First-principles data

Formula	Space group	System	Theory	Remark	Result	measured
Zr2HfIn3	No. 123	-	DFT-PBEsol	-	lowest zone-center optical phonon frequency (negative if imaginary) 67.89 cm^-1; phonon contribution to the basal-plane electrical resistivity at 300 K 12.19 μΩ-cm; phonon-limited resistivity along the c axis at 300 K 34.98 μΩ-cm; λ 0.339; electronic mean free path at T = 300 K 8.098 nm	-
HgZn2Te3	No. 9	electron self-trapping	r2SCAN+rVV10	no self-trapped carrier was found	polaron stabilization energy 0.00 eV	-
Ruddlesden–Popper Na2Gd2Ti3O10	-	-	DFT-r2SCAN	-	EFG Vzz (Na) -0.61 ×10²¹ V/m²; electric field gradient asymmetry η at the sodium nucleus 0.00; size of the Na NMR quadrupolar coupling CQ 1.54 MHz; position of the highest-frequency peak in the sodium NQR spectrum 0.768 MHz; EFG Vzz (Gd) 4.06 ×10²¹ V/m²; electric field gradient asymmetry η at the gadolinium nucleus 0.00	-
La3Pd6Al2	No. 229	-	DFT-r2SCAN	-	maximum on-site magnetic moment 0.09 μ_B; saturation magnetisation μ_0M_s 0.07 T; magnitude of the spin polarization at the Fermi level 21 %	-
2H-SiC	P63mc	+1.2% uniaxial strain along [1-100]	DFT (LDA)	-	strain energy Es 2.184 meV per atom; σ (uniaxial, tension positive) 5.799 GPa	-
BaNiSb	No. 198	-	r2SCAN+rVV10	-	intensity reflection coefficient at 450 nm 34 %; intensity reflection coefficient at 550 nm 42 %; intensity reflection coefficient at 633 nm 45 %; intensity reflection coefficient at 650 nm 47 %	-
FeRh5Ga4	No. 123	-	DFT-r2SCAN	-	density 10.46 g cm⁻³; energy relative to competing phases 17 meV per atom; E_coh per atom 4.96 eV/atom; N(EF) 0.31 per eV per atom	-
orthorhombic Bi2SiO5(100)/orthorhombic LaInO3(110)	-	-	r2SCAN+rVV10	-	ideal work of separation 1.92 J/m2; shortest nearest-neighbor distance across the interface 2.11 Å; interface dipole potential step ΔV 0.563 eV	-
SrAl4O7	No. 15	O self-interstitial (O_i)	r2SCAN with HSE06 band edges	further charges may be stable	ZPL position for electron capture by a center of charge -1 2.79 eV; Franck-Condon shift dFC for capture of an electron by a center of charge -1 2.55 eV	-
ThPt2Ge2	No. 129	-	DFT-r2SCAN	-	EFG Vzz (Th) 6.18 ×10²¹ V/m²; electric field gradient asymmetry η at the thorium nucleus 0.00; size of the Th NMR quadrupolar coupling CQ 464 MHz; position of the highest-frequency peak in the thorium NQR spectrum 139 MHz	-
Cs3La2CeS6	No. 12	-	r2SCAN+rVV10 shifted to the HSE06 gap	-	refractive index at 589 nm normal to the ab plane 1.99; index of refraction along a at a wavelength of 589 nm 2.07; index of refraction for b-polarized light (589 nm) 2.07	-
ZnGa2SiAs4	No. 121	Pm at the Zn position (Pm_Zn)	r2SCAN with HSE06 band edges	-	number of unpaired electrons outside 4f shells in charge state +1 0.00; number of unpaired electrons outside 4f shells in charge state 0 1	-
ScSiTe3	P-31m	interstitial H, in the growth that favours it most	r2SCAN+rVV10 with HSE06 band edges	-	formation energy at the VBM for charge state +1 0.97 eV; formation energy at the VBM for charge state -1 2.33 eV	-
Rb2PuCl6	No. 225	-	HSEsol	-	maximum on-site magnetic moment 3.96 μ_B; saturation magnetisation μ_0M_s 0.00 T; energy by which FM order is favored over the best competing order -1 meV per magnetic atom	-
Mg2Ni3Ga	No. 166	-	DFT-r2SCAN	-	real part ε1 of the complex permittivity for 633 nm light -10; imaginary relative permittivity (2nk) at 633 nm 14	-
Be4Ni3Al5O16	No. 2	-	DFT-HSE06	-	calculated VBM–CBM gap 2.20 eV	-
alpha-CuInSe2	-	-	DFT-PBEsol	-	volume 24.1 A^3/atom	volume = 24.30 Å³/atom (293 K, diffraction)
Ba3Sr2Au2	No. 12	-	DFT-r2SCAN	-	plasma frequency ωp 2.00 eV; root mean square (RMS) electron velocity on the Fermi surface 3.13 ×10⁵ m/s; ρ·λ 41.7 ×10⁻¹⁶ Ω m²; minimum unscreened plasma frequency 1.71 eV; ωp,max 2.14 eV; ρ0λ along the best axis 36.7 ×10⁻¹⁶ Ω m²	-
anorthite (CaAl2Si2O8)	No. 2	-	DFT-r2SCAN	-	Froehlich coupling parameter of the electron polaron 2.88; polaron binding energy for electrons 176 meV; polaron-renormalized electron effective mass 0.86 m0; mean energy of the longitudinal polar phonons 59 meV	-
Y5Ga2Pb13	No. 87	non-spin-polarized	DFT-r2SCAN	-	volume 27.5 A^3/atom	-
NbOBr3	No. 113	T/K = 600	r2SCAN+rVV10	-	phonon frequency at 50% of cumulative κ_lat (grain size 100 nm) 653 cm^-1; phonon frequency at 90% of cumulative κ_lat (grain size 100 nm) 823 cm^-1	-
La3Ag2Zn2Si4	No. 71	-	DFT-r2SCAN	-	interband part of Im ε(ω) at a photon energy of 0.5 eV 29; interband part of Im ε(ω) at a photon energy of 0.75 eV 27; interband part of Im ε(ω) at a photon energy of 1 eV 21; interband part of Im ε(ω) at a photon energy of 1.25 eV 21; interband part of Im ε(ω) at a photon energy of 1.5 eV 20; interband part of Im ε(ω) at a photon energy of 2 eV 21	-
MnCo3	Pmmn	-	DFT-r2SCAN	-	ΔHf 0.07 eV/atom	-
Zn2Ga3AlO8	No. 166	-	MACE-MPA-0+D3(BJ) (machine-learned potential)	-	bulk elastic modulus 179 GPa	-